{"compound": "rock-salt BaSe", "space_group": "Fm-3m", "experimental value": "standard entropy = 90.8 J/(mol K) (B1, 298.15 K)", "method": "DFT-PBEsol", "mean linear thermal expansivity at 300 K [ppm/°C]": 13.88, "Grüneisen parameter at 300 K": 1.452, "constant-pressure heat capacity (Cp) at 300 K [J/(mol K)]": 49.82, "entropy S at T = 298.15 K [J/(mol K)]": 91.26}
{"compound": "YHg", "space_group": "Pm-3m", "method": "PET-OMAD-S (machine-learned potential)", "mean linear thermal expansivity at 300 K [ppm/°C]": 16.16, "Grüneisen parameter at 300 K": 1.964, "constant-pressure heat capacity (Cp) at 300 K [J/(mol K)]": 50.48, "entropy S at T = 298.15 K [J/(mol K)]": 100.34}
{"compound": "KLaS2", "space_group": "R-3m", "method": "DFT-PBEsol", "mean linear thermal expansivity at 300 K [ppm/°C]": 15.95, "Grüneisen parameter at 300 K": 1.361, "constant-pressure heat capacity (Cp) at 300 K [J/(mol K)]": 96.64, "entropy S at T = 298.15 K [J/(mol K)]": 140.96}
{"compound": "NbW3", "space_group": "Fm-3m", "method": "PET-OMAD-S (machine-learned potential)", "mean linear thermal expansivity at 300 K [ppm/°C]": 5.059, "Grüneisen parameter at 300 K": 1.604, "constant-pressure heat capacity (Cp) at 300 K [J/(mol K)]": 95.16, "entropy S at T = 298.15 K [J/(mol K)]": 130.76}
{"compound": "KCl", "experimental value": "linear thermal expansion coefficient = 36.6 10⁻⁶/K (300 K), Grüneisen parameter = 1.6 (298.15 K, thermodynamic), heat capacity = 12.31 cal/(mol K) (298 K), standard entropy = 82.59 J/(mol K) (sylvite, 298 K)", "method": "DFT-PBEsol", "mean linear thermal expansivity at 300 K [ppm/°C]": 36.74, "Grüneisen parameter at 300 K": 1.579, "constant-pressure heat capacity (Cp) at 300 K [J/(mol K)]": 51.06, "entropy S at T = 298.15 K [J/(mol K)]": 82.42}
{"compound": "NaAgCl2", "space_group": "P4/mmm", "method": "DFT-PBEsol", "mean linear thermal expansivity at 300 K [ppm/°C]": 35.14, "Grüneisen parameter at 300 K": 2.250, "constant-pressure heat capacity (Cp) at 300 K [J/(mol K)]": 103.16, "entropy S at T = 298.15 K [J/(mol K)]": 166.64}
{"compound": "ZrTi3Ni4Sn4", "space_group": "P-43m", "method": "PET-OMAD-S (machine-learned potential)", "mean linear thermal expansivity at 300 K [ppm/°C]": 9.299, "Grüneisen parameter at 300 K": 1.596, "constant-pressure heat capacity (Cp) at 300 K [J/(mol K)]": 281.9, "entropy S at T = 298.15 K [J/(mol K)]": 359.3}
{"compound": "ordered Mg0.75Cd0.25O", "space_group": "Pm-3m", "method": "PET-OMAD-S (machine-learned potential)", "mean linear thermal expansivity at 300 K [ppm/°C]": 13.54, "Grüneisen parameter at 300 K": 1.934, "constant-pressure heat capacity (Cp) at 300 K [J/(mol K)]": 42.00, "entropy S at T = 298.15 K [J/(mol K)]": 39.58}
{"compound": "Li", "space_group": "Fm-3m", "experimental value": "Li (Im-3m): Grüneisen parameter = 0.878 (295 K, measured P-V-T equation of state), standard entropy = 28 J/(mol K) (298.2 K, heat capacity integration); Li (bcc, Im-3m): linear thermal expansion coefficient = 45 10⁻⁶/K (295 K), heat capacity = 24.77 J/(mol K) (293.15 K)", "method": "PET-OMAD-S (machine-learned potential)", "mean linear thermal expansivity at 300 K [ppm/°C]": 39.48, "Grüneisen parameter at 300 K": 0.857, "constant-pressure heat capacity (Cp) at 300 K [J/(mol K)]": 23.30, "entropy S at T = 298.15 K [J/(mol K)]": 26.66}
{"compound": "ordered NaBr0.75Cl0.25", "space_group": "Pm-3m", "method": "PET-OMAD-S (machine-learned potential)", "mean linear thermal expansivity at 300 K [ppm/°C]": 41.87, "Grüneisen parameter at 300 K": 1.714, "constant-pressure heat capacity (Cp) at 300 K [J/(mol K)]": 51.60, "entropy S at T = 298.15 K [J/(mol K)]": 84.12}
{"compound": "ordered Hf0.75Ti0.25N", "space_group": "Pm-3m", "method": "PET-OMAD-S (machine-learned potential)", "mean linear thermal expansivity at 300 K [ppm/°C]": 8.880, "Grüneisen parameter at 300 K": 2.249, "constant-pressure heat capacity (Cp) at 300 K [J/(mol K)]": 39.32, "entropy S at T = 298.15 K [J/(mol K)]": 41.24}
{"compound": "β-HgS", "space_group": "F-43m", "experimental value": "linear thermal expansion coefficient = 7.7 10⁻⁶/K (zincblende, 300 K), heat capacity = 48.8 J/(mol K) (sphalerite, 300 K), standard entropy = 19.9 cal/(mol K) (metacinnabar)", "method": "DFT-PBEsol", "mean linear thermal expansivity at 300 K [ppm/°C]": 2.882, "Grüneisen parameter at 300 K": 0.341, "constant-pressure heat capacity (Cp) at 300 K [J/(mol K)]": 47.00, "entropy S at T = 298.15 K [J/(mol K)]": 87.46}
{"compound": "Cu", "experimental value": "linear thermal expansion coefficient = 17.7 10⁻⁶/K (annealed), Grüneisen parameter = 2.01 (adiabatic decompression), heat capacity = 24.5 J/(mol K) (fcc, 293 K), standard entropy = 33.15 J/(mol K) (298.15 K)", "method": "DFT-PBEsol", "mean linear thermal expansivity at 300 K [ppm/°C]": 14.24, "Grüneisen parameter at 300 K": 2.039, "constant-pressure heat capacity (Cp) at 300 K [J/(mol K)]": 24.25, "entropy S at T = 298.15 K [J/(mol K)]": 31.29}
{"compound": "rock-salt TiC", "space_group": "Fm-3m", "system": "under 12 GPa", "experimental value": "TiC (B1, Fm-3m) at ambient pressure: standard entropy = 24.3 J/(mol K) (298 K); TiC (Fm-3m) at ambient pressure: heat capacity = 8.08 cal/(mol K) (298.15 K, low-temperature calorimetry); TiC (cubic, Fm-3m) at ambient pressure: linear thermal expansion coefficient = 7.6 10⁻⁶/K", "method": "DFT-PBEsol", "mean linear thermal expansivity at 300 K [ppm/°C]": 4.314, "Grüneisen parameter at 300 K": 1.437, "constant-pressure heat capacity (Cp) at 300 K [J/(mol K)]": 32.66, "entropy S at T = 298.15 K [J/(mol K)]": 22.02}
{"compound": "ordered K0.25Na0.75F", "space_group": "Pm-3m", "method": "DFT-PBE", "mean linear thermal expansivity at 300 K [ppm/°C]": 44.48, "Grüneisen parameter at 300 K": 2.049, "constant-pressure heat capacity (Cp) at 300 K [J/(mol K)]": 50.38, "entropy S at T = 298.15 K [J/(mol K)]": 64.52}
{"compound": "Pt", "space_group": "Fm-3m", "experimental value": "linear thermal expansion coefficient = 9.1 10⁻⁶/K (298 to 373 K), Grüneisen parameter = 2.54 (fcc, 298 K, from expansion, compressibility and heat capacity), heat capacity = 25.6 J/(mol K) (historical 1819 measurement), standard entropy = 9.95 cal/(mol K) (Ag type (fcc), 298 K)", "method": "DFT-PBEsol", "mean linear thermal expansivity at 300 K [ppm/°C]": 8.289, "Grüneisen parameter at 300 K": 2.577, "constant-pressure heat capacity (Cp) at 300 K [J/(mol K)]": 25.79, "entropy S at T = 298.15 K [J/(mol K)]": 40.89}